First-principles data

Calculations on Mn2HgCdTe4 in P3m1, no. 156 with TASK (remark: not the ground state) yield a maximum local spin moment of 4.586 μB. With r2SCAN+rVV10, we obtain for the (100) surface plane of MnInF3 in C2/m, no. 12 (16.2 Å slab) (remark: not the ground state) a maximum local spin moment of 4.363 μB. Calculations on InFeRuV in F-43m, no. 216 (at the lattice parameters of TaRuFeIn) with r2SCAN+SOC (remark: doubtful) yield a maximum local spin moment of 2.650 μB and a max. abs. orbital moment on a single atom of 0.059 μB. Calculations on fergusonite NbGdO4 with PBEsol+U+SOC yield a maximum local spin moment of 6.807 μB and a max. abs. orbital moment on a single atom of 0.008 μB. With r2SCAN+rVV10, we obtain for VClBr3 in Pmn21 a maximum local spin moment of 0.969 μB. Calculations on the (11-20) surface plane of MnLaSbO6 in P312, no. 149 (10.2 Å slab) with DFT-r2SCAN yield a maximum local spin moment of 2.632 μB. In the lab, CrNaSe2 (R-3m) shows an ordered moment of 2.3 μB (for Cr, neutron diffraction). Calculations on CrNaSe2 in R-3m, no. 166 with DFT-HSE06 yield a maximum local spin moment of 3.138 μB. With r2SCAN+rVV10, we obtain for BaAl2Fe2O7 in P63/m (at 4.5 GPa) a maximum local spin moment of 4.060 μB. With DFT-HSE06, we obtain for GaTiO3 in R3c, no. 161 a maximum local spin moment of 0.887 μB. Calculations on Sn2ZnMnO6 in R3, no. 146 with DFT-r2SCAN yield a maximum local spin moment of 4.338 μB. Experiment gives VCsI3 (P63/mmc) an ordered moment of 1.64 μB (for V, neutron diffraction). With DFT-HSE06, we obtain for VCsI3 in P6_3/mmc, no. 194 (remark: not the ground state) a maximum local spin moment of 2.817 μB. Calculations on FeRbO6I in P312, no. 149 with PBEsol+U+SOC yield a maximum local spin moment of 3.706 μB and a max. abs. orbital moment on a single atom of 0.014 μB. With DFT-HSE06, we obtain for NiTlF6 in R-3, no. 148 a maximum local spin moment of 0.880 μB. With DFT-PBEsol, we obtain for Rh_Ag in delafossite InAgO2 in R-3m, no. 166 (1 out of 7) (remark: doubtful: differences from other cells or methods may come from unequal k-meshes, smearings or other settings) a maximum local spin moment of 1.136 μB. Calculations on MnGe4S5 in I4, no. 79 (ferromagnetic (110) sheets with alternating magnetization) with DFT-r2SCAN yield a maximum local spin moment of 4.246 μB. Calculations on TiMnRuAl in F-43m (spins up-up-down-down) with DFT-r2SCAN yield a maximum local spin moment of 2.890 μB.